Calculated properties

Crystal	Symmetry	System	Theory	Remark	Result	observed
B19 NbPt	-	+1.6% uniaxial strain along [001]	DFT (r2SCAN)	-	calculated band gap 0.00 eV	unstrained NbPt (phase not stated): band gap 0 eV (a metal, no gap)
MgCdZnTeO<sub>6</sub>	R3	-	DFT (r2SCAN)	-	orientationally averaged effective hole mass (harmonic average) 2.421 m0	-
RuPd2Au6	Immm	-	DFT (PBEsol)	-	ΔH<sub>f</sub> 0.12 eV/atom	-
ZrTi<sub>2</sub>N<sub>3</sub>	I4/mmm	-0.75% uniaxial strain along [110]	BLYP	-	density of electronic states g(E) within roughly 0.2 eV on either side of the Fermi level 0.419 states/eV per atom; strain energy E<sub>s</sub> 0.794 meV/atom; uniaxial stress (tension positive) -3.368 GPa	-
Sr<sub>3</sub>HfTiO<sub>7</sub>	I4mm	-	revTPSS	doubtful: it includes the strain energy of another functional's geometry	ΔH<sub>f</sub> -3.20 eV/atom	-
half-Heusler DyPdBi	-	-	DFT (r2SCAN)	-	B<sub>0</sub> 89 GPa	-
wolframite-type FeVO4	P2/c	(001) surface, 4.8 Å film	TASK	not the ground state	net magnetization 0.83 μB per atom	-
perovskite calcium zirconium sulfide	Pnma	-	DFT (r2SCAN)	-	ΔH<sub>f</sub> -2.04 eV/atom	-
Rb<sub>3</sub>CuO<sub>3</sub>	P-1	-	DFT (r2SCAN)	-	per-atom electron population of the occupied Rb(4p) states 5.9; occupied Rb 4p band centre relative to the VBM -10.68 eV; per-atom electron population of the occupied Cu(3d) states 9.0; occupied Cu 3d band centre relative to the VBM -2.96 eV; per-atom electron population of the occupied O(2p) states 5.2; occupied O 2p band centre relative to the VBM -1.60 eV	-
ZrNi<sub>2</sub>Sn	Fm-3m	-	SevenNet-l3i5 (machine-learned potential)	-	average volume per atom 15.7 A^3/atom	volume 15.38 Å³/atom (diffraction)
Sr2RuGa	R3m	at 1.5 GPa	HSEsol	-	density of electronic states g(E) within roughly 0.2 eV on either side of the Fermi level 0.658 states/eV per atom; average v<sub>F</sub> 4.565 10⁵ m/s	-
layered perovskite NaYTiO<sub>4</sub>	Pbcm	conduction electrons	r2SCAN with spin–orbit coupling	-	Seebeck coefficient (1e+18 cm⁻³ doping, 300 K) -570 μV/K; Seebeck coefficient (1e+19 cm⁻³ doping, 300 K) -372 μV/K; Seebeck coefficient (1e+20 cm⁻³ doping, 300 K) -176 μV/K; Seebeck coefficient (1e+21 cm⁻³ doping, 300 K) -30 μV/K	-
HfRh	Pm-3m	Mg in dilute solid solution	DFT (r2SCAN)	it replaces Hf	solution energy at the solubility limit -0.01 eV; volume change ΔV -2.6 Å³ per solute atom	-
MgCuAgSnTe<sub>4</sub>	P222	1 + 1 superlattice	PET-MAD-S 1.6 (machine-learned potential)	-	B<sub>0</sub> 42 GPa	-
orthorhombic thulium cobaltite	-	-	hybrid DFT (HSE06)	4f levels left out	calculated min. direct gap 3.28 eV	-
carbon (C)	Fd-3m	Li<sub>C</sub>	r2SCAN with HSE06 band edges	-	zero-phonon line for electron capture in charge state 0 2.86 eV; E<sub>rel</sub> (e⁻ capture at q = 0) 0.36 eV; mean energy of the phonons coupled to electron capture by a center of charge 0 69 meV; peak photon energy emitted if electron capture by the 0 charge state is radiative 2.50 eV	-
LaFe<sub>2</sub>Si	R-3m	-	DFT (r2SCAN)	-	450 nm reflectance 52 %; 550 nm reflectance 56 %; 633 nm reflectance 56 %; 650 nm reflectance 57 %	-
ThCr2Si2-type SrCo<sub>2</sub>Si<sub>2</sub>	-	+0.5% biaxial strain in the (001) plane	DFT (r2SCAN)	-	average volume per atom 16.6 A^3/atom	-
C<sub>13</sub>H<sub>9</sub>ClFNO	Cc	-	r2SCAN+rVV10	-	splitting of the top two valence bands 0.00 eV	-
C<sub>8</sub>H<sub>8</sub>Cu<sub>3</sub>I<sub>3</sub>N<sub>6</sub>S	P-1	-	r2SCAN+rVV10	-	energy above the convex hull 205 meV/atom; cohesive energy per atom 4.49 eV/atom; crystallographic density D<sub>x</sub> 3.30 g/cm3; energy of formation including the spin-orbit interaction -0.042 eV/atom	-
cubic BaZrO3	Pm-3m	-	DFT (r2SCAN)	without LO-TO splitting	top zone-centre optical mode 495 1/cm	highest zone-centre phonon 516 cm⁻¹ (cubic perovskite, single crystal, infrared reflectivity with Kramers-Kronig analysis)
LaYNi10	Pmmm	-	DFT (r2SCAN)	-	principal EFG component V<sub>zz</sub> at the La site 6.70 ×10²¹ V/m²; asymmetry parameter of the electric field gradient at La 0.06; magnitude of C<sub>Q</sub>(La) 33.4 MHz; La NQR frequency ν<sub>NQR</sub> (highest line) 7.15 MHz; principal EFG component V<sub>zz</sub> at the Y site 6.79 ×10²¹ V/m²; asymmetry parameter of the electric field gradient at Y 0.06	-
TiN(100)/single-layer WSi<sub>2</sub>N<sub>4</sub> contact	-	-	r2SCAN+rVV10 with HSE06 band edges	this method failed a lab check: a barrier's change between two contacts, against spectra	n-type Schottky barrier 0.0649 eV; p-type Schottky barrier 2.63 eV	-
CaHf(AsO4)2	C2/m	-	DFT (r2SCAN)	-	principal EFG component V<sub>zz</sub> at the Ca site -3.97 ×10²¹ V/m²; asymmetry parameter of the electric field gradient at Ca 0.84; magnitude of C<sub>Q</sub>(Ca) 3.92 MHz; Ca NQR frequency ν<sub>NQR</sub> (highest line) 0.777 MHz; principal EFG component V<sub>zz</sub> at the Hf site -19.1 ×10²¹ V/m²; asymmetry parameter of the electric field gradient at Hf 0.36	-
YCo<sub>4</sub>Ge	Cmmm	-	DFT (r2SCAN)	-	average net Bader charge per Y atom 1.69 e; average net Bader charge per Co atom -0.25 e; average net Bader charge per Ge atom -0.67 e	-
Zr5Al3C	P63/mcm	-	Meep, on r2SCAN	-	365 nm extinction ratio as a wire-grid polarizer 24.8 dB; transmission of the wire grid at 365 nm 65 %	-
Cd<sub>2</sub>(SO<sub>4</sub>)(OH)<sub>2</sub>	C2/c	valence-band holes	r2SCAN with spin–orbit coupling	-	Seebeck coefficient (1e+18 cm⁻³ doping, 300 K) 624 μV/K; Seebeck coefficient (1e+19 cm⁻³ doping, 300 K) 426 μV/K; Seebeck coefficient (1e+20 cm⁻³ doping, 300 K) 236 μV/K; Seebeck coefficient (1e+21 cm⁻³ doping, 300 K) 89 μV/K	-
monoclinic iron(III) niobate	P2/c	-	r2SCAN+U	without LO-TO splitting	top zone-centre optical mode 807 1/cm	highest zone-centre phonon 818 cm⁻¹ (monoclinic, ordered wolframite type, powder, Raman)
KCd<sub>13</sub>	Fm-3c	-	DFT (r2SCAN)	-	average volume per atom 23.7 A^3/atom	volume 23.39 Å³/atom (diffraction)
SrCa<sub>3</sub>Hf<sub>4</sub>O<sub>12</sub>	Pm	Li<sub>Ca</sub>, site 1b at 0.98 0.5 0.91	r2SCAN with HSE06 band edges	-	(0/-) charge transition level above the VBM 1.01 eV; (0/-) charge transition level below the CBM 5.06 eV	-
magnesium titanium phosphate (MgTi<sub>4</sub>(PO<sub>4</sub>)<sub>6</sub>)	R-3	at 300 K	DFT (r2SCAN)	-	median phonon MFP for thermal transport 36 nm; median phonon group velocity (heat-carrying modes) 3.8 km s⁻¹; thermal-conductivity-weighted median phonon lifetime 5.3 ps	-
a-La-Ti-Al-Hf-O (cation ratio La:Ti:Al:Hf = 59:28:8:5)	-	-	r2SCAN+rVV10	a learned potential made the glass; this method failed its lab check; its conductivities tend to be low	k<sub>AF</sub> (T = 300 K) 0.769 W/m-K; thermal diffusivity a (T = 300 K) 0.342 mm²/s	-